potassium sodium silver bromide KNa2Ag2Br5 (No. 12)
functional: r2SCAN+rVV10
average electron effective mass: 0.32 m0

MnTe (F-43m)
functional: HSE06+D3
largest atomic magnetic moment: 4.45 μB
saturation magnetisation μ_0M_s: 0.00 T
energetic preference for ferromagnetism over the lowest-lying alternative ordering: -76 meV per magnetic atom
lab value: MnTe (NiAs type, P63/mmc): ordered moment = 5 μB (for Mn)

hafnium titanium oxide HfTi2O (No. 65), (021) slab
functional: DFT-r2SCAN
E_surf: 2.12 J m⁻²

Y6Ge3S14 (No. 143), V_Ge⁰ center, 1c site (2/3, 1/3, 0.22), Ge-rich conditions
functional: DFT-r2SCAN
change in total magnetic moment: 0.0 μB

beta-gallium oxide (No. 12), Cl_O-Cl_O pair
functional: DFT-r2SCAN
relative energy of the most stable configuration found at 3.92 Å separation (q = +2, closest pair set to zero): -0.03 eV

Cu2HgGeS2Te2 (No. 42), biaxial ε∥ = -0.8%, (010) plane
functional: DFT-r2SCAN
density of states within about 0.2 eV of the Fermi energy: 0.058 states/eV per atom
total energy per atom referenced to zero strain: 1.065 meV per atom
mean in-plane normal stress in the tension-positive convention: -0.900 GPa

magnesium hexafluorosilicate (No. 148), evaluated at temperature T = 300 K
functional: DFT-r2SCAN
single-grain lattice thermal conductivity κl (a axis, 100 nm grain): 5.4 W/mK
phonon thermal conductivity in the b direction inside one 100 nm grain: 5.4 W/mK
grain-interior phonon thermal conductivity parallel to c at 100 nm grain size: 6.9 W/mK

calcium titanium copper germanide CaTiCu2Ge (No. 119)
functional: DFT-HSE06
lowest zone-center optical phonon frequency (negative if imaginary): 115.2 1/cm

yttrium aluminum oxide Y3AlO6 (No. 148), electrons
functional: HSE06 with spin–orbit coupling
absolute Seebeck coefficient S(T = 300 K) at doping level N = 1e+18 cm⁻³: -684 uV/K
absolute Seebeck coefficient S(T = 300 K) at doping level N = 1e+19 cm⁻³: -486 uV/K
absolute Seebeck coefficient S(T = 300 K) at doping level N = 1e+20 cm⁻³: -293 uV/K
absolute Seebeck coefficient S(T = 300 K) at doping level N = 1e+21 cm⁻³: -123 uV/K

thallium mercury thorium bromide Tl2HgThBr6 (No. 146)
functional: r2SCAN shifted to the HSE06 gap with spin–orbit coupling
static refractive index n(0): 1.97
clamped-ion dielectric permittivity ε(∞): 3.88
n at 589 nm: 2.05
optical anisotropy Δn in the long-wavelength limit: 0.080
refractive-index anisotropy at 589 nm: 0.103
νd: 15

1T-NbS2 (P-3m1)
functional: DFT (LDA)
atomic volume: 17.6 Å³ per atom

MgRuIrGa (F-43m)
functional: TM
calculated band gap: 0.00 eV

rubidium magnesium gallium antimonide Rb2MgGaSb2 (No. 72)
functional: r2SCAN+rVV10
⟨q_Bader⟩(Rb): 0.72 e
⟨q_Bader⟩(Mg): 1.49 e
⟨q_Bader⟩(Ga): 0.15 e
⟨q_Bader⟩(Sb): -1.54 e

GeRuS (Pmn21)
functional: DFT-r2SCAN
mean on-site interatomic force constant (IFC) for Ge: 181 N/m
mean on-site interatomic force constant (IFC) for Ru: 289 N/m
mean on-site interatomic force constant (IFC) for S: 212 N/m

strontium platinum germanide Sr2Pt8Ge (No. 38)
functional: DFT-r2SCAN
⟨V_Bader⟩(Sr): 17.0 Å3
⟨V_Bader⟩(Pt): 20.2 Å3
⟨V_Bader⟩(Ge): 14.1 Å3

Co3TeO6 (R3)
functional: DFT-HSE06
highest Co on-site moment magnitude within atom-centered spheres: 2.61 μB
lab value: ordered moment = 2.87 μB (for Co, 1.5 K, neutron powder diffraction)